According to DD-r2SCANH, cubic Au₃VSe₄ (space group P-43m, no. 215) has a calculated direct band gap of 1.549 eV.

At the PBEsol+DMFT level, Ba2SrRuO6 (space group R-3) shows a maximum dynamically screened moment of a d shell in the paramagnetic state of 1.438 Bohr magnetons, a maximum equal-time d-shell moment of 2.100 Bohr magnetons and a m*/m_band of 2.168.

At the r2SCAN+rVV10 level, melt-quenched amorphous Te₀.₅₃As₀.₃₁Se₀.₁₆ (remark: a learned potential made the glass) shows a volumetric mass density of 5.300 g/cm³, a modulus of elasticity in tension of 18.709 GPa, a mean coordination number (MCN) of 2.433, an average distance between bonded atoms of 2.649 Å and a formation energy E_f of 0.086 eV/atom.

According to SevenNet-l3i5 (machine-learned potential), Zr6CoSe2 (space group P-62m) has a polycrystalline shear modulus in the Voigt-Reuss-Hill approximation of 35.72 GPa, an E_VRH of 95.95 GPa, a single-crystal elastic constant C11 of 150.9 GPa, a single-crystal elastic constant C12 of 89.76 GPa, a single-crystal elastic constant C13 of 77.69 GPa and a single-crystal elastic constant C33 of 130.4 GPa.

At the r²SCAN level, Ti3Zn (space group I4/mmm) shows a ρλ along the worst axis of 23.1 ×10⁻¹⁶ Ω m².

At the r2SCAN with HSE06 band edges level, Cl_{O} in monoclinic Zn₃Mo₂O₉ (space group P2₁/m, no. 11) (2e site (0.58, 0.25, 0.16)) shows a ZPL energy for hole capture by the 0 charge state of 3.12 eV, a structural relaxation energy after a defect of charge 0 captures a hole of 1.04 eV, a ⟨ħω⟩ (h⁺ capture, initial q = 0) of 68 meV, a lower limit of the Huang-Rhys parameter for hole capture at q = 0 of 15.3, a classical activation energy for non-radiative capture of a hole by the defect with charge 0 of 1.03 eV and a luminescence band maximum for radiative capture of a hole by the defect with charge 0 of 2.07 eV.

At the r²SCAN level, tetragonal GdCu₂ScO₂Se₂ (space group P4mm, no. 99) shows a net spin moment of 0.00 Bohr magnetons per atom.

At the r²SCAN level, orthorhombic BaVN₂ (space group Cmce, no. 64) shows an E_form of -1.29 eV/atom.

According to r2SCAN+U, tetragonal FeTiTaO₆ (space group P4₂nm, no. 102) has a splitting between the top valence band and the next same-spin band of 0.18 eV.

At the rev-vdW-DF2 level, CsAgC2 (space group P4/mmm) (remark: doubtful) shows a hole conductivity effective mass (directional harmonic mean) of 0.926 m_0.

At the r2SCAN+rVV10 level, Cmcm DyCl3(001) on C2/m AlNbO4(001) shows an interface separation energy of 0.27 J m⁻², a d_min (film–substrate) of 2.82 Å and an interface dipole of -0.65 eV.

At the r²SCAN level, monoclinic Mg₈Cu₂Au (space group C2/m, no. 12) shows a calculated fundamental gap including spin–orbit effects of 0.00 eV.

According to BEEF-vdW, tetragonal AuAg₃ (space group I4/mmm, no. 139) has a DOS within ~0.2 eV of E_F of 0.283 states/eV per atom and an average band velocity magnitude at E_F of 12.46 10⁵ m/s.

At the SOGGA level, Ni2B (space group I4/mcm) (at 8 GPa) shows an average volume per atom of 8.2 Å3/atom. When Ni2B (I4/mcm) at ambient pressure is measured, the volume is 8.82 Å³/atom (diffraction).

According to r2SCAN+rVV10, monoclinic LiBaInBr₄ (space group P2₁/m, no. 11) has a magnitude of the Ba quadrupole coupling constant of 43.4 MHz, a frequency of the uppermost Ba NQR line of 22.2 MHz, an indium electric field gradient (V_zz) of 3.56 ×10²¹ V/m², an asymmetry parameter η of the In EFG tensor of 0.41, a magnitude of the In quadrupole coupling constant of 66.4 MHz and a frequency of the uppermost In NQR line of 10.9 MHz.

According to strained cells' levels (r2SCAN, without spin-orbit coupling), CdBe4Te5 (space group I-4) (temperature: 900, bands: hse06, carriers: electrons, doping: 19) has a deformation potential constant E_1 for electrons of 2.2 eV.

According to r²SCAN, YCu4 (space group I4/mmm) has an yttrium 4d occupation number per atom of 2.5, a barycentre of the filled part of the Y 4d band referenced to the Fermi energy of -2.61 eV, a copper 3d occupation number per atom of 9.8 and a barycentre of the filled part of the Cu 3d band referenced to the Fermi energy of -3.03 eV.

According to r2SCAN+rVV10 and r2SCAN, Sr3SiO (space group Pnma) has an effective LO phonon energy ħω_LO of 32 meV.

According to r2SCAN+rVV10 with HSE06 band edges, face-centered cubic Rh(111) on top of triclinic In₄Sn₃O₁₂(001) (remark: this method failed a lab check: a barrier's change between two metals on one substrate) has an n-type barrier height of -0.10 eV and a p-type barrier height of 2.88 eV.

According to mTASK, rhombohedral Cd₃Al₂Te₆ (space group R3, no. 146) has a hole conductivity effective mass (directional harmonic mean) of 0.932 m_0.

According to DFT-LDA, CO₂ phase I has an average volume per atom of 12.4 Å3/atom. Experiment gives CO2 (Pa-3) a volume of 14.82 Å³/atom (150 K, diffraction).

At the r2SCAN+rVV10 level, trigonal Sc₂PCl₂ (space group P-3m1, no. 164) shows a calculated band-gap energy of 0.00 eV.

At the r²SCAN level, Ir2RhNi (space group I-4m2) (remark: without LO-TO splitting) shows a highest-frequency Γ mode without LO–TO splitting of 233 1/cm.

According to r²SCAN, orthorhombic SrZnAl (space group Cmce, no. 64) has a closest Zn–Al contact distance of 2.64 Å, a shortest Zn–Zn bond length of 2.64 Å and a closest Sr–Zn contact distance of 3.40 Å.

According to r²SCAN, trigonal AcAlSeO₆ (space group P312, no. 149) has an aluminum electric field gradient (V_zz) of 0.49 ×10²¹ V/m², an asymmetry parameter η of the Al EFG tensor of 0.00, a magnitude of the Al quadrupole coupling constant of 1.75 MHz, a frequency of the uppermost Al NQR line of 0.526 MHz, an actinium electric field gradient (V_zz) of -43.3 ×10²¹ V/m² and an asymmetry parameter η of the Ac EFG tensor of 0.00.

According to r²SCAN, Fe2Ni4N (space group Cmmm) has an E_form of 0.02 eV/atom.

At the r2SCAN+rVV10 level, cubic YNiBi(110) with a monoclinic ZrSe₃(001) overlayer shows an interface separation energy of 1.23 J m⁻² and a d_min (film–substrate) of 2.39 Å.

According to r²SCAN, Sr3In(BO3)3 (space group R-3) has a high-frequency edge of the phonon DOS of 1359 1/cm, a maximum longitudinal phonon frequency at the Gamma point of 1356 1/cm, a DOS-weighted average phonon frequency ω_av of 468 1/cm, an equivalent Debye temperature for the first phonon frequency moment of 898 K, a largest gap in the vibrational density of states (VDOS) of 248 1/cm and a zero-point energy correction of 87.0 meV atom⁻¹.

According to r2SCAN+rVV10, monoclinic TaPdTe₄ (space group Cm, no. 8) has an E_form of -0.33 eV/atom.

According to r²SCAN, Chevrel-phase AgMo₆Se₈ has an E_form of -0.56 eV/atom.

According to r²SCAN, tetragonal La₂FeRuSi₂ (space group P-4m2, no. 115) has a ρ_calc of 6.52 g/cm³.

At the r2SCAN with hybrid band edges level, the Ca₀.₇Si₀.₃O₁.₁₁N₀.₁₂/InP heterojunction (remark: a learned potential made the glass; this method failed its lab check) shows a ΔE_c (Ca₀.₇Si₀.₃O₁.₁₁N₀.₁₂ relative to InP) of 2.645 eV and a ΔE_v (InP relative to Ca₀.₇Si₀.₃O₁.₁₁N₀.₁₂) of 1.084 eV.